Q: What does r2SCAN+rVV10 give for Cs2Ce2NpS6 in C2/m?
A: The opposite-spin valence band edge below the VBM is 1.97 eV and the opposite-spin CBM relative to the overall CBM is 0.70 eV.

Q: What does PBEsol give for NaCa2C6S2 in R3m?
A: The volume per atom is 15.2 Å³ per atom.

Q: What does SevenNet-0 (machine-learned potential) give for Ga2NAs in P3m1 (+1.5% biaxial strain in the (11-20) plane)?
A: The volume per atom is 18.0 Å³ per atom.

Task: estimate the HSE06 result for a nearest-neighbor C_S–Mo_W pair in tungstenite (tungsten disulfide) in P6_3/mmc.
Answer: ε(−/0) − E_v 0.55 eV, E_c − ε(−/0) 0.96 eV, ε(2−/−) − E_v 1.46 eV and E_c − ε(2−/−) 0.05 eV

Task: estimate the r2SCAN result for BaYGe4N7 in P63mc.
Answer: bulk elastic modulus 157 GPa

Task: estimate the optPBE-vdW result for Sn4Ge2Si3C3 in Cm.
Answer: volume per atom 20.4 Å³ per atom

Task: estimate the HSE06 result for Hf4Fe3Ir in P4/mmm (remark: doubtful).
Answer: ΔE_f -0.30 eV per atom

Q: What does r2SCAN give for Na3Li2SbO5 in C2/m?
A: The volume per atom is 11.8 Å³ per atom.

Task: estimate the r2SCAN result for Ca2Au2Sn in Immm.
Answer: imaginary part of the interband dielectric function at 0.5 eV 19, imaginary part of the interband dielectric function at 0.75 eV 21, imaginary part of the interband dielectric function at 1 eV 50, imaginary part of the interband dielectric function at 1.25 eV 57, imaginary part of the interband dielectric function at 1.5 eV 29 and imaginary part of the interband dielectric function at 2 eV 14

Q: What does PBEsol give for bismuth telluride (Bi2Te3) in R-3c (remark: without LO-TO splitting)?
A: The highest Γ-point phonon frequency is 125 cm^-1.
Experimentally, Bi2Te3 (tetradymite, R-3m) has a highest zone-centre phonon of 134 cm⁻¹ (Raman spectroscopy).

Q: What does HSE06 give for BiAlTe3 in P2_1/m (in the BiSbTe3 lattice)?
A: The computed band gap is 0.89 eV.

Task: estimate the r2SCAN result for Ni3IrGe2 in Pmc2_1.
Answer: plasma energy ħω_p 2.62 eV, v_F,rms 3.33 ×10⁵ m/s, electrical resistivity times electron MFP 25.0 ×10⁻¹⁶ Ω m², ħω_p,min 1.72 eV, maximum plasma energy ħω_p 3.33 eV and resistivity scaling figure of merit ρλ for the best axis 15.6 ×10⁻¹⁶ Ω m²

Task: estimate the PBEsol+DMFT result for an atomically thin sheet of 1T-niobium ditelluride (thickness 1 layer).
Answer: largest screened d-shell local moment in the paramagnetic phase 0.261 Bohr magnetons, max. instantaneous d moment 1.777 Bohr magnetons and quasiparticle mass enhancement 1/Z 1.179

Q: What does r2SCAN+rVV10 shifted to the HSE06 gap give for C10H10ClN3O2S in P-1?
A: The computed onset energy in excess of the band gap E_g is 0.01 eV, the direct-transition absorption onset at α = 10 × 10⁴ cm⁻¹ is 2.80 eV, the α_dir(589 nm) is 0.00 per μm and the theoretical maximum power conversion efficiency of a 0.5 μm thick solar cell from direct absorption is 8.6 %.

Task: estimate the r2SCAN result for MgZn3STe3 in Amm2.
Answer: ΔE_f -0.69 eV per atom

Task: estimate the rev-vdW-DF2 result for a neutral Ga vacancy in La2Ir3Ga in R-3m (24-atom cell).
Answer: near-Fermi-level density of states (DOS, window half-width ≈ 0.4 eV) 0.572 states/eV per atom

Task: estimate the r2SCAN result for YbGa4Ge2 in I4cm.
Answer: imaginary part of the interband dielectric function at 3 eV 24 and imaginary part of the interband dielectric function at 5 eV 5.8

Task: estimate the HSE06 result for RbCuMnSe2S in P2_1/m.
Answer: computed E_g (one spin channel) 2.02 eV

Task: estimate the r2SCAN result for HfZrNi6 in P6_3/mmc.
Answer: reflectivity for light of wavelength 450 nm 65 %, reflectivity for light of wavelength 550 nm 61 %, reflectivity for light of wavelength 633 nm 60 % and reflectivity for light of wavelength 650 nm 61 %

Task: estimate the HSE06 + spin-orbit coupling result for conduction electrons in rubidium trisulfide (Rb2S3) in Cmc2_1.
Answer: thermoelectric power (TEP) at 900 K with doping of 1e+18 per cubic centimetre -628 μV K⁻¹, thermoelectric power (TEP) at 900 K with doping of 1e+19 per cubic centimetre -430 μV K⁻¹, thermoelectric power (TEP) at 900 K with doping of 1e+20 per cubic centimetre -237 μV K⁻¹ and thermoelectric power (TEP) at 900 K with doping of 1e+21 per cubic centimetre -75 μV K⁻¹

Task: estimate the r2SCAN result for ZrAu3 in Pmmn.
Answer: ΔE_f -0.55 eV per atom

Q: What does r2SCAN+rVV10 give for Bi3TeCl7 in P3m1?
A: The ΔE_f is -1.04 eV per atom.

Task: estimate the r2SCAN+rVV10 result for monoclinic cesium tin chloride in P2_1/c.
Answer: Cl a-axis RMS displacement at 298 K 0.215 Å, rms vibrational amplitude of Cl in the b direction at 298 K 0.205 Å and rms vibrational amplitude of chlorine in the c direction at 298 K 0.210 Å

Q: What does HISS+SOC give for magnesium tantalate (MgTa2O6) in C2/m?
A: The volume per atom is 12.2 Å³ per atom.
Experiment gives MgTa2O6 (P42/mnm) a volume of 11.38 Å³/atom (diffraction).

Q: What does r2SCAN give for BaPdAgSn2 in P4/nmm?
A: The density of electronic states at ε_F is 0.48 per eV per atom.

Task: estimate the r2SCAN+rVV10 result for TlPuTe2 in R-3m.
Answer: energy above the hull (EAH) 0.0 meV atom⁻¹, cohesive energy (E_coh) 3.81 eV per atom, ρ_calc 8.21 g/cm³ and formation energy E_f calculated with spin–orbit coupling (SOC) -0.987 eV per atom

Q: What does r2SCAN give for Mg4Pd5Au in P4/mmm?
A: The average net Bader charge per Mg atom is 1.59 e, the average net Bader charge per Pd atom is -1.21 e and the average net Bader charge per Au atom is -0.31 e.

Q: What does r2SCAN give for copper(I) fluoride (CuF) in I4_1/amd?
A: The m_h (∥ ab) is 8.7 m_0 and the m_h* (∥ c) is 1.8 m_0.

Q: What does r2SCAN give for SrSiP2 in I-42d?
A: The maximum e_33 over all directions is 0.90 C/m², the maximum longitudinal piezoelectric strain coefficient is 18.4 pC/N, the largest shear piezoelectric modulus d is 72.2 pC/N, the absolute value of the hydrostatic piezoelectric charge coefficient is 0.0 pC/N, the maximum longitudinal piezoelectric voltage coefficient is 108 mV m/N and the square of the maximum thickness-mode electromechanical coupling factor is 6.2 %.

Task: estimate the r2SCAN+rVV10 result for KTl2RuBr8 in P2/m.
Answer: interband ε_2 averaged over 800–2500 nm 4.9

Task: estimate the r2SCAN+rVV10 result for zinc-blende GaP in F-43m.
Answer: electron effective mass 0.34 m_0
When GaP (F-43m) is measured, the electron mass is 0.35 m_e (zincblende, X minimum).

Q: What does r2SCAN give for barium iridate (BaIrO3) in Cmcm?
A: The number of 5p electrons per barium atom in filled states is 5.8, the mean energy of the filled barium 5p states measured from the Fermi level is -12.17 eV, the number of 5d electrons per iridium atom in filled states is 6.7, the mean energy of the filled iridium 5d states measured from the Fermi level is -3.56 eV, the number of 2p electrons per oxygen atom in filled states is 4.9 and the mean energy of the filled oxygen 2p states measured from the Fermi level is -4.17 eV.